Calculations on Sr$_{3}$TaAs$_{3}$O [Pnma] with r2SCAN+rVV10 shifted to the HSE06 gap yield a calculated optical absorption onset relative to E$_{g}$ of 0.16 eV, a direct absorption edge (α = 10 μm⁻¹) of 2.28 eV, an α$_{dir}$(589 nm) of 2.1 per μm and an ideal solar cell efficiency for a 0.5 μm thick absorber with direct absorption only of 20.9 %. With HSE06 hybrid DFT, we obtain for Hf on Si's site next to a vacancy of N in beta-Si3N4 [P63/m] a complex binding energy (E$_{F}$ at the VBM, energy released on pairing) of 1.00 eV, a complex binding energy (E$_{F}$ at midgap, energy released on pairing) of 2.27 eV and a complex binding energy (neutral defects, energy released on pairing) of 2.27 eV. Calculations on PdGe$_{23}$N$_{32}$ [R$\bar{3}$m] with r2SCANh yield a calculated fundamental gap including spin–orbit effects of 3.34 eV, a ρ$_{calc}$ of 6.71 g/cm³ and a formation energy with respect to competing phases of 157 meV atom⁻¹. With r2SCAN+U, we obtain for BiCr$_{2}$SbO$_{8}$ [Cmmm] a Curie-Weiss temperature θ$_{CW}$ of -27 K. With BEEF-vdW, we obtain for GeSnS$_{2}$Se$_{2}$ [Pm] a mean atomic volume of 25.7 Å^3/atom. Calculations on LaAgZn$_{3}$ [P6$_{3}$/mmc] with r2SCAN meta-GGA yield an imaginary part of the interband dielectric function at 0.5 eV of 81, an imaginary part of the interband dielectric function at 0.75 eV of 63, an imaginary part of the interband dielectric function at 1 eV of 41, an imaginary part of the interband dielectric function at 1.25 eV of 37, an imaginary part of the interband dielectric function at 1.5 eV of 25 and an imaginary part of the interband dielectric function at 2 eV of 17. Calculations on ZnAu$_{2}$O$_{4}$ [I4$_{1}$/amd] with r2SCAN meta-GGA yield a bulk modulus K of 86 GPa. Calculations on LiN [Pnma] with r2SCAN meta-GGA yield a shear modulus μ of 51 GPa and a tensile modulus of 123 GPa. With r2SCAN+rVV10, we obtain for K$_{2}$EuSiSe$_{5}$ [P2$_{1}$/c] a ratio of bulk to shear moduli (K/G) of 1.94, a longitudinal sound velocity v$_{L}$ of 3.36 km s⁻¹, a shear sound velocity of 1.85 km s⁻¹, an average sound velocity of 2.07 km s⁻¹, a T$_{Debye}$ of 203 K and a minimum lattice thermal conductivity of 0.43 W/(m·K). With GGA-PBEsol, we obtain for Ba2SrCaO4 [P2/m] a lowest ω$_{opt}$(Γ) (< 0 if imaginary) of 57.94 1/cm, an average ε$_{∞}$ of 4.179 and a static refractive index n(0) averaged over directions of 2.044. Calculations on a sheet of Ta$_{2}$MoS$_{5}$Se [Cm] (2 monolayers) with HSE06+D3(BJ) yield a calculated E$_{g}$ of 0.00 eV. Calculations on Bi$_{4}$Ru$_{2}$O$_{11}$ [P$\bar{1}$] with r2SCAN meta-GGA yield a mean atomic volume of 13.9 Å^3/atom. With HSE06 hybrid DFT, we obtain for the $\mathrm{Ag_{Zn}}$ defect in ZnTe [P6$_{4}$22] (1 of 12 replaced) a calculated widest gap in the density of states around E$_{F}$ of 1.086 eV and a calculated energy gap between occupied and unoccupied states of 0.000 eV. As measured, undoped ZnTe (cubic, F-43m) has a band gap of 2.26 eV (300 K). With PET-OMat-S (machine-learned potential), we obtain for Mg2YN [R-3m] a bulk modulus K of 52 GPa. With r2SCAN meta-GGA, we obtain for Li$_{10}$B$_{14}$O$_{25}$Cl$_{2}$ [F23] a root-mean-square displacement of Li along one axis at 0 K of 0.088 Å, a root-mean-square displacement of B along one axis at 0 K of 0.051 Å, a root-mean-square displacement of O along one axis at 0 K of 0.051 Å and a root-mean-square displacement of Cl along one axis at 0 K of 0.056 Å. Calculations on Sr$_{5}$Al$_{6}$ [P$\bar{6}$m2] with r2SCAN meta-GGA yield an E$_{f}$ of -0.26 eV per atom. With r2SCAN meta-GGA, we obtain for a MnCu$_{2}$(103) slab [P4/nmm] a workfunction of 4.44 eV. With r2SCAN meta-GGA, we obtain for BiCoSe [Pmn2$_{1}$] a bulk modulus K of 83 GPa. With HSE06 hybrid DFT, we obtain for TlPt(SO$_{4}$)$_{2}$ [C2/m] a maximum absolute site-projected moment within Pt spheres of 0.57 Bohr magnetons. With SevenNet-l3i5 (machine-learned potential), we obtain for Li$_{2}$PbGeSe$_{4}$ [I$\bar{4}$2m] a Voigt–Reuss–Hill shear modulus of 9.05 GPa, a VRH-averaged elastic modulus E of 24.41 GPa, a C$_{11}$ of 61.87 GPa, a C$_{12}$ of 26.87 GPa, a C$_{13}$ of 27.88 GPa and a C$_{33}$ of 22.17 GPa. With r2SCAN+rVV10, we obtain for Sr$_{4}$Sb$_{2}$O [P2$_{1}$/m] a hole effective mass at 19 degrees from the crystallographic c direction of 0.21 m_e, a m* of holes at 19° from the normal to (100) of 1.6 m_e and a hole effective mass along the b axis of 2.0 m_e. With PET-OMAD-S (machine-learned potential), we obtain for ilmenite-type MgGeO$_{3}$ [R$\bar{3}$] (ε_[0001] = -0.5%, uniaxial) a mean atomic volume of 9.8 Å^3/atom. In experiments on unstrained MgGeO3 (R-3), the volume is 9.67 Å³/atom (diffraction). Calculations on the (310) surface of Mg4VO5 [I4/m] (ending in Mg4VO5 over Mg4VO5) with r2SCAN+U yield an energy of the lowest unoccupied surface state below the CBM of 1.33 eV and an isotropic surface stress f (tensile positive) of 3.2 N/m. Calculations on Sc$_{7}$C$_{2}$Sb$_{3}$ [Cmmm] with r2SCAN meta-GGA yield a plasma frequency ω$_{p}$ of 2.52 eV, an rms band velocity at the Fermi level of 3.34 ×10⁵ m/s, a ρ$_{0}$ × λ of 26.7 ×10⁻¹⁶ Ω m², a ħω_p,min of 1.42 eV, a largest principal value of ω$_{p}$ of 2.99 eV and a figure of merit ρλ along the optimal transport axis of 18.7 ×10⁻¹⁶ Ω m².